Computed values

PtP2O6 (space group Pmna); r2SCAN; E above hull: 0.0 meV atom⁻¹; cohesive energy Ec: 5.10 eV atom⁻¹; mass density: 4.79 g/cm^3; spin-orbit-corrected formation energy per atom: -1.818 eV atom⁻¹
HfNb2Ge (hafnium niobium germanide) (space group Cmcm); r2SCAN; worst-axis resistivity scaling figure of merit ρ0 × λ: 31.6 ×10⁻¹⁶ Ω m²
rhombohedral perovskite LaAlO3; r²SCAN+rVV10; mean atomic volume: 10.8 Å³ per atom; vs experimental value: volume 10.85 Å³/atom (diffraction)
BaCu2As2 (barium copper arsenide) (space group P4/mmm); r2SCAN; Ba 5d partial density of states at the Fermi level per eV per Ba atom: 0.42; Cu 3d partial density of states at the Fermi level per eV per Cu atom: 0.14; As 4s partial density of states at the Fermi level per eV per As atom: 0.033; As 4p partial density of states at the Fermi level per eV per As atom: 0.45
CaAu2AlSi (calcium gold aluminum silicide) (space group I-4m2); r2SCAN; interband part of Im ε(ω) at a photon energy of 3 eV: 11; interband part of Im ε(ω) at a photon energy of 5 eV: 5.2
NaCo(SO4)F·2H2O (space group P21/m); r²SCAN+U; specific heat cv at 298 K: 0.893 J/(g K)
intermetallic La6PdGa2 (space group P-62m); r2SCAN; palladium electric field gradient (Vzz): 1.40 ×10²¹ V/m²; asymmetry parameter η of the Pd EFG tensor: 0.00; magnitude of CQ(Pd): 22.3 MHz; highest ν_NQR(Pd): 6.68 MHz; gallium electric field gradient (Vzz): -0.11 ×10²¹ V/m²; asymmetry parameter η of the Ga EFG tensor: 0.00
Pmmn Ag3Sn(001) on I41/a NbO2(100); r²SCAN+rVV10; shortest film–substrate distance: 2.19 Å; dipole-induced potential shift at the interface: 0.626 eV
P6/mmm TiB2(10-12) on Pbca PdSe2(001); r²SCAN+rVV10 with HSE06 band edges (remark: this method failed a lab check: a barrier's change between two metals on one substrate); p-SBH: 0.235 eV
C14H20N6NiS4 (space group P-1); HSE06; calculated bandgap energy: 2.09 eV
Pd3Bi5Te (palladium bismuth telluride) (space group P3m1); PBEsol; bulk modulus: 87 GPa
CdGa4As4Se (space group R3m), self-trapped electron; r2SCAN (remark: no self-trapped carrier was found); self-trapping energy: 0.00 eV
Zn7Fe22O40 (zinc iron oxide) (space group P1); r²SCAN+U; largest atom-resolved magnetic moment: 4.00 Bohr magnetons; magnetic energy difference ΔE = E_other − EFM (lowest-energy other order): -95 meV per magnetic atom
Al2Se3 (aluminum selenide) (space group Cc); r2SCAN; Pugh's ductility index (B/G): 1.44; longitudinal sound velocity vL: 4.08 km/s; shear-wave speed cs: 2.45 km/s; mean acoustic wave velocity: 2.71 km/s; Debye temperature: 274 K; minimum lattice thermal conductivity: 0.58 W m⁻¹ K⁻¹
intermetallic Y6Ru5In (space group Cmmm); r2SCAN; bare plasma frequency ωpl: 3.85 eV; rms band velocity at the Fermi level: 5.59 ×10⁵ m/s; interconnect figure of merit ρλ: 19.6 ×10⁻¹⁶ Ω m²; lowest Drude plasma frequency: 3.47 eV; largest principal plasma frequency: 4.17 eV; ρ0λ along the best axis: 17.0 ×10⁻¹⁶ Ω m²
NaAlGe (space group P4/nmm), holes; r²SCAN with spin–orbit coupling (remark: The undoped crystal's own electrons and holes change the coefficient by 10 μV/K or more up to 10²⁰ per cm³ at 300 K, up to 10²¹ at 600 K and up to 10²¹ at 900 K, and the second set's often at heavier doping and lower temperature too. Those values hang on the overlap, and on giving electrons and holes the same relaxation time. r2SCAN can close a real gap. HSE06 gives these bands no gap); thermoelectric power at room temperature and a carrier density of 1e+18 cm⁻³: 36 μV/K; thermoelectric power at room temperature and a carrier density of 1e+19 cm⁻³: 37 μV/K; thermoelectric power at room temperature and a carrier density of 1e+20 cm⁻³: 43 μV/K; thermoelectric power at room temperature and a carrier density of 1e+21 cm⁻³: 35 μV/K
YSn3 on SiGe(110); r2SCAN; γ_int: 0.34 J m-2
intermetallic Nb2Pt9Ga (space group P4/mmm); r2SCAN; worst-axis resistivity scaling figure of merit ρ0 × λ: 44.7 ×10⁻¹⁶ Ω m²
AlB3N2P2 (space group Cm); r²SCAN+D3(BJ); mean atomic volume: 12.2 Å³ per atom
film of tetragonal Ta2Ni(211) on SnSe(100) (Pnma); r²SCAN+rVV10 (remark: this method failed a lab check: work of separation); work of separation W_sep: 2.46 J m-2
Ba2Ni2ClF7(0 1 0) (space group P21/m), half a plane of F termination above Ba2Ni2ClF, from the bulk band edges; HSE06; surface electron affinity χ: 2.23 eV
RbCuMoBr6 (space group C2); r²SCAN+U+rVV10 shifted to the HSE06 gap; calculated E_onset − Eg: 0.21 eV; direct absorption onset at α = 10 μm⁻¹: 1.95 eV; α_direct at λ = 589 nm: 4.9 per μm; η_max of an ideal 0.5 μm thick solar cell (direct transitions only): 23.8 %
Au2BrI (space group P-421m), -1% uniaxial deformation along [110]; GW (G₀W₀@HSE06); calculated smallest direct gap: 2.754 eV
intermetallic Ca3Ga9Al2 (space group Immm); r2SCAN; ΔHf: -0.38 eV atom⁻¹
intermetallic TaAu (space group P4/nmm), +1.2% uniaxial deformation along [100]; EAM (force field); mean atomic volume: 17.7 Å³ per atom
rhombohedral GeTe(11-20)/hexagonal Na3As(0001) heterostructure; r²SCAN+rVV10 with HSE06 band edges; conduction band offset (GeTe relative to Na3As): 0.36 eV
Cs2Zn3S4 (cesium zinc sulfide) (space group Ibam); r²SCAN+rVV10 shifted to the HSE06 gap; refractive index extrapolated to infinite wavelength: 2.13; high-frequency dielectric constant: 4.53; n at 589 nm: 2.20; Δn (long-wavelength limit): 0.057; Δn at 589 nm: 0.065; V-number: 22
K2BaSb2O7 (space group I4/mmm); HSE06; calculated direct band gap: 2.08 eV; calculated Eg (with SOC): 1.73 eV; calculated direct band gap with SOC: 2.07 eV
KSrCoH6 (potassium strontium cobalt hydride) (space group F-43m), lanthanum-on-strontium substitution; HSE06 (remark: further charges may be stable); (0/+) donor level above the valence band: 3.94 eV; (0/+) donor level below the conduction band: 0.44 eV
Ta2Nb4As3Sb3 (space group Cm); PET-OMAD-S (machine-learned potential); bulk modulus: 150 GPa
CuGaTeSe (space group Cc); r²SCANh; high-frequency dielectric constant: 9.10; lowest optical phonon frequency at Γ: 64 cm⁻¹; max. Gamma-point phonon frequency (incl. LO/TO splitting): 254 cm⁻¹
SrMgSn(PO4)2 (space group P-1), calculated at 300 K; r2SCAN; κL: 1.2 W m⁻¹ K⁻¹; lattice contribution to thermal conductivity in the isotopically pure limit: 1.2 W m⁻¹ K⁻¹; lattice thermal conductivity at a grain size of 100 nm: 1.1 W m⁻¹ K⁻¹; thermal diffusivity of the lattice: 0.63 mm²/s; volumetric heat capacity at constant volume: 1.95 MJ/(m³ K); heat-capacity-weighted anharmonic linewidth-to-frequency ratio in percent: 4.1